According to r2SCAN+U, La3CoO7 (Cmcm, No. 63) has a volume of 13.9 Å³ per atom.
At the r2SCAN+U level, Li2HfVO4 (I-4m2) shows a volume of 9.7 Å³ per atom.
According to GGA-PBEsol, FeCoPd3 (R3m, No. 160) has a volume of 13.3 Å³ per atom.
According to r²SCAN, hexagonal niobium diboride has a volume of 9.2 Å³ per atom.
According to r2SCAN+U+rVV10, V(AsO4)F (C2/c, No. 15) has a volume of 12.1 Å³ per atom.
At the r²SCAN level, ordered Mg0.5Cd0.5S0.75Se0.25 (Amm2, No. 38) shows a volume of 24.8 Å³ per atom.
According to r2SCAN+U, CrSi4O10 (P-1, No. 2) has a volume of 15.3 Å³ per atom.
At the r²SCAN level, Cs5SnP3 (P2_1/c, No. 14) shows a volume of 37.9 Å³ per atom.
At the r2SCAN+U level, Mn2O3(OH) (Pmc21) shows a volume of 9.3 Å³ per atom.
At the PET-OMat-S (machine-learned potential) level, GaAl2InAs2PSb (Pm) shows a volume of 25.9 Å³ per atom.
According to GGA-PBEsol, hexagonal Al4SiC4 (+2% [0001] uniaxial strain) has a volume of 11.4 Å³ per atom. In the lab, unstrained Al4SiC4 (P63mc) shows a volume of 11.20 Å³/atom (298 K, diffraction).
At the r²SCAN level, SrLaPd2P2 (P-3m1, No. 164) shows a volume of 21.6 Å³ per atom.
At the GGA-PBEsol level, IrRe3 (Pm-3m, No. 221) shows a volume of 14.4 Å³ per atom.
According to GGA-PBEsol, TaMo6Cr (C2/m) (Cmmm order) has a volume of 15.1 Å³ per atom.
At the r²SCAN level, Y9Al5S21 (R3, No. 146) shows a volume of 21.0 Å³ per atom.
According to r2SCAN+rVV10, C7H5Cl2NO (P-1) has a volume of 11.4 Å³ per atom.